Computed values

We ran r2SCAN shifted to the HSE06 gap on BaTa2O6 [P4/mmm, tetragonal] and found that its ordinary index no at 589 nm (E ⊥ c) is 2.19 and its refractive index for 589 nm light polarised parallel to the c-axis is 2.16.

We ran r²SCAN on the (10-10) surface of Mg3Sn [P63/mmc] (ending in 2 Mg over MgSn) and found that its surface energy σ is 0.6 J/m².

We ran GGA-PBEsol on Os2MnCoSn8 [P422, tetragonal] ((1,1) superlattice) and found that its magnetization M is 0.2 μB/atom.

We ran r²SCAN on Pb3SnSe2Te2 [Cm, monoclinic] and found that its atomic volume is 32 Å^3/atom.

We ran MACE-MPA-0+D3(BJ) (machine-learned potential) on monoclinic SrAl2O4 (-0.5% isotropic strain within the (100) plane) and found that its atomic volume is 14 Å^3/atom. In experiments on unstrained SrAl2O4 (P21), the volume is 13.71 Å³/atom (diffraction).

When AlB2-type TiB2 [P6/mmm, hexagonal] (-1.2% isotropic strain within the (10-10) plane) is calculated with HSEsol (remark: without LO-TO splitting), the maximum zone-center phonon frequency (no LO-TO splitting) is 961 1/cm.

When C10H8CdN2O4S [P-421m, tetragonal] is calculated with r2SCAN+rVV10, the m* of holes parallel to the (001) plane is 1.4 m₀.

When V_As in chalcopyrite ZnSiAs2 is calculated with DD-RSH-CAM, the transition level ε(+1/0) measured from the VBM is 0.58 eV, the transition level ε(+1/0) measured down from the CBM is 1.19 eV, the transition level ε(0/-1) measured from the VBM is 0.67 eV, the transition level ε(0/-1) measured down from the CBM is 1.10 eV, the transition level ε(-1/-2) measured from the VBM is 1.68 eV and the transition level ε(-1/-2) measured down from the CBM is 0.08 eV.

We ran PBE0 on a vacancy of Sc next to interstitial H in cubic Sc2O3 [Ia-3] (remark: the host may rearrange around v_Sc–H_i(+2); the host may rearrange around v_Sc(+1)) and found that its Eb (positive if bound) for V_Sc[+1] + H_i[+1] → (V_Sc–H_i)[+2] is 0.88 eV.

When Ta on Hf's site in amorphous HfAl2O5 is calculated with HSE (remark: this method missed its lab check; a learned potential made the glass; only 2 of 6 sites gave a value), the standard deviation of the site distribution of vertical levels for the 0 to -1 transition, referenced to the valence band top is 0.10 eV.

When UPtAl [P-62m, hexagonal] is calculated with MS-B86bl, the near-Fermi-level density of states (DOS, window half-width ≈ 0.4 eV) is 1.676 states/eV per atom, the spin polarization ratio near the Fermi energy is 66.42 % and the maximum site-projected spin moment is 1.913 μ_B. As measured, UPtAl (P-62m) has an ordered moment of 1.16 μB (for U, 2 K, polarized neutron diffraction).

We ran r²SCAN on InGa6Sn2 [C2/m, monoclinic] and found that its D(EF) is 0.36 per eV per atom.

When amorphous Si62H22B16 at 1.981 g/cm³ is calculated with r2SCAN+rVV10 (remark: a learned potential made the glass), the isochoric specific heat capacity from harmonic phonons at 100 K is 0.326 J/g·K, the isochoric specific heat capacity from harmonic phonons at 150 K is 0.516 J/g·K, the isochoric specific heat capacity from harmonic phonons at 200 K is 0.667 J/g·K, the isochoric specific heat capacity from harmonic phonons at 250 K is 0.781 J/g·K, the isochoric specific heat capacity from harmonic phonons at 300 K is 0.867 J/g·K and the isochoric specific heat capacity from harmonic phonons at 400 K is 0.980 J/g·K.

We ran HSE on Mg7PtMo16O56 [P1, triclinic] and found that its calculated band gap Eg is 3.0 eV.

We ran r²SCAN on Ca4NPTe [Cmcm, orthorhombic] (in the unit cell of Ca4NAsTe) and found that its lowest optical phonon frequency at Γ (imaginary shown as negative) is -36.18 1/cm, its one-third of the trace of the high-frequency dielectric tensor is 6.781 and its static refractive index n(0) averaged over directions is 2.604.

We ran r2SCAN+rVV10 on C3H16Cd2N2O14S3 [P-1, triclinic] and found that its elastic modulus c11 is 44.0 GPa, its elastic modulus c12 is 27.0 GPa, its elastic modulus c13 is 15.1 GPa, its elastic modulus c22 is 58.3 GPa, its elastic modulus c23 is 21.8 GPa and its elastic modulus c33 is 60.9 GPa.

When MgCdTe2 [R3m, rhombohedral] (300 K) is calculated with r2SCAN+rVV10, the phonon frequency below which 50% of the heat is carried is 26 1/cm and the phonon frequency below which 90% of the heat is carried is 64 1/cm.

We ran r²SCAN on V2CuAl [P4/mmm] and found that its vanadium 3d occupation number per atom is 4.0, its DOS-weighted average of E − EF over occupied V 3d states is -1.51 eV, its copper 3d occupation number per atom is 9.7, its DOS-weighted average of E − EF over occupied Cu 3d states is -3.46 eV, its aluminum 3p occupation number per atom is 2.6 and its DOS-weighted average of E − EF over occupied Al 3p states is -3.12 eV.

We ran r²SCAN on SmBS3 [Pna21, orthorhombic] and found that its electric field gradient Vzz at B is 2.56 ×10²¹ V/m², its B-site field-gradient asymmetry parameter is 0.09, its absolute value of eQV_zz/h at the boron nucleus is 2.51 MHz and its highest ν_NQR(B) is 1.26 MHz.

When holes in BaZnBi2 [I4/mmm, tetragonal] is calculated with r2SCAN+SOC (remark: The undoped crystal's own electrons and holes change the coefficient by 10 μV/K or more up to 10²⁰ per cm³ at 300 K, up to 10²¹ at 600 K and up to 10²¹ at 900 K, and the second set's often at heavier doping and lower temperature too. Those values, of which some even have their sign reversed, hang on the overlap, and on giving electrons and holes the same relaxation time. r2SCAN can close a real gap. HSE06 gives these bands no gap), the thermopower at 300 K for a doping level of 1e+18 cm⁻³ is 32 uV/K, the thermopower at 300 K for a doping level of 1e+19 cm⁻³ is 33 uV/K, the thermopower at 300 K for a doping level of 1e+20 cm⁻³ is 40 uV/K and the thermopower at 300 K for a doping level of 1e+21 cm⁻³ is 25 uV/K.

When neutral V_Ni (9-fold site) in CeNiZn [P-62m, hexagonal] (27-atom supercell, elemental reference states) is calculated with GGA-PBEsol, the formation energy E_f is 1.2 eV.

When Cs2PaBr2Cl4 [C2/m, monoclinic] is calculated with r2SCAN+rVV10, the B/G is 2.09, the speed of sound (longitudinal) is 2.53 km s⁻¹, the shear-wave speed cs is 1.37 km s⁻¹, the mean sound speed is 1.53 km s⁻¹, the characteristic Debye temperature Θ is 141 K and the minimum lattice thermal conductivity is 0.28 W m⁻¹ K⁻¹.

When Sr2InVO6 [Fm-3m] is calculated with HSE, the calculated minimum direct band gap is 3.18 eV and the calculated SOC-corrected band gap is 3.09 eV.

We ran RPA+ on r2SCAN's orbitals on diffusion of interstitial Au in Si (diamond-cubic, q = +1) and found that its three-dimensional diffusion barrier is 0.14 eV.

When V2Al [I4/mcm, tetragonal] is calculated with PBEsol+DMFT, the largest lasting magnetic moment of any d shell in the paramagnetic regime is 0.413 μ_B, the max. instantaneous d moment is 1.982 μ_B and the quasiparticle mass renormalisation is 1.488.

When Pb substituting for Ga (site 2 of 6) in Ga6AlSb7 [Cm] (1 in 18) is calculated with GGA-PBEsol (remark: doubtful), the ΔE_sub is 1.0 eV.

When PrRu2B2 [Fddd, orthorhombic] is calculated with r²SCAN, the interband imaginary permittivity ε″ at 3 eV is 14 and the interband imaginary permittivity ε″ at 5 eV is 9.2.

We ran r²SCAN on BaPtAgSn2 [P4/nmm, tetragonal] and found that its resistivity–mean free path product along the worst axis is 25.0 ×10⁻¹⁶ Ω m².

When Rh3Pt12Zn [P4/mmm, tetragonal] is calculated with r²SCAN, the total ms (with SOC) is 2.94 μB per formula unit.

When anti-CdI2-type Ti2O [P-3m1] (-2% uniaxial strain along [1-100]) is calculated with OFR2, the atomic volume is 12 Å^3/atom.

We ran r2SCAN+rVV10 on CaCuSbTe3 [P21/m, monoclinic] and found that its electron effective mass along b is 0.19 m₀, its effective mass of conduction electrons along a direction inclined 3° to the reciprocal lattice vector a* is 0.46 m₀ and its electron effective mass in a direction tilted 3 degrees from the c axis is 1.4 m₀.

When Ba4RhO6 [R-3c, rhombohedral] is calculated with r²SCAN, the mean Bader basin volume V_Bader of Ba is 23.7 Å³, the mean Bader basin volume V_Bader of Rh is 11.1 Å³ and the mean Bader basin volume V_Bader of O is 14.2 Å³.